Simulation summary

formula & symmetry & system & functional & remark & result & measured \\
\hline
Cu$_2$HgS$_2$Se$_2$Si & C2, no. 5 & - & r2SCAN + SOC & The undoped crystal's own electrons and holes change the coefficient by 10 μV/K or more up to 10¹⁸ per cm³ at 600 K and up to 10¹⁹ at 900 K, and the second set's often at heavier doping and lower temperature too. Those values, of which some even have their sign reversed, hang on the gap, and on giving electrons and holes the same relaxation time. r2SCAN usually makes a gap too narrow. HSE06 gives these bands a gap of 1.19 eV & intrinsic S at 300 K -490 μV/K; intrinsic S at 600 K -246 μV/K; intrinsic S at 900 K -176 μV/K & - \\
rutile tin(IV) oxide & - & (110) surface plane, terminated by O over Sn$_2$O$_2$, from the bulk band edges & r²SCAN & - & valence band maximum below the vacuum level 8.26 eV & SnO2 (P42/mnm): surface ionisation energy 7.9 eV \\
ordered Ba$_{0.5}$Ca$_{0.5}$Al$_2$ & P$\bar{3}$m1, no. 164 & - & r²SCAN & - & absolute value of the nuclear quadrupole coupling constant of calcium 0.431 MHz; Ca NQR frequency ν$_{NQR}$ (highest line) 0.092 MHz & - \\
β-gallia & - & $\mathrm{C_{O}}$–$\mathrm{Cl_{O}}$ pair & HSE06 & - & metastable (0/1+) level relative to the valence band maximum 3.71 eV; metastable donor ionization energy (0/1+) 0.48 eV; metastable acceptor ionization energy (1-/0) 2.74 eV; metastable (1-/0) level's depth below the conduction band minimum 1.45 eV & - \\
Ba$_2$CaO$_6$Rh & Fm$\bar{3}$m, no. 225 & - & r²SCAN & - & C$_{11}$ 229 GPa; C$_{12}$ 63.8 GPa; C$_{44}$ 51.5 GPa & - \\
wurtzite indium monoantimonide & - & (0001) biaxial strain, ε = -1.5% & PET-OMAD-S (machine-learned potential) & - & mean atomic volume 33.9 A^3/atom & unstrained InSb (F-43m): volume 34.12 Å³/atom (diffraction) \\
MgNiO$_4$Sn & Imma, no. 74 & - & r2SCAN+U & - & u$_{rms}$(Sn) along a at 298 K 0.064 angstrom; square root of the b-axis mean-square displacement of Sn at 298 K 0.052 angstrom; rms thermal displacement of Sn atoms parallel to c at 298 K 0.059 angstrom; u$_{rms}$(O) along a at 298 K 0.073 angstrom; square root of the b-axis mean-square displacement of O at 298 K 0.070 angstrom; rms thermal displacement of O atoms parallel to c at 298 K 0.072 angstrom & - \\
AsBiK$_2$Rb$_4$ & P$\bar{6}$m2, no. 187 & - & r2SCAN+rVV10 shifted to the HSE06 gap & - & calculated absorption onset relative to the band gap 0.25 eV; photon energy hν at the 10 per micron onset of direct absorption 1.76 eV; optical absorption coefficient for vertical transitions at a wavelength of 589 nm 29 per μm; photovoltaic efficiency limit of a 0.5 μm film from direct optical transitions 10.2 % & - \\
KSbO2 & C2/c & electrons & r2SCAN + SOC & - & thermoelectric power at 300 K and a carrier density of 1e+18 cm⁻³ -441 μV/K; thermoelectric power at 300 K and a carrier density of 1e+19 cm⁻³ -247 μV/K; thermoelectric power at 300 K and a carrier density of 1e+20 cm⁻³ -87 μV/K & - \\
HgI$_6$Ta & C2/m, no. 12 & - & r2SCAN+rVV10 & - & magnetic moment per atom 0.00 μB/atom & - \\
CaIrRuSn$_2$ & I$\bar{4}$m2, no. 119 & - & PET-OMAD-S (machine-learned potential) & - & mean atomic volume 21.4 A^3/atom & - \\
Mg6Cu2In & Immm & - & r²SCAN & - & CIELAB lightness L* 93; CIELAB a* -1; b* 1; C* (CIELAB color) 1 & - \\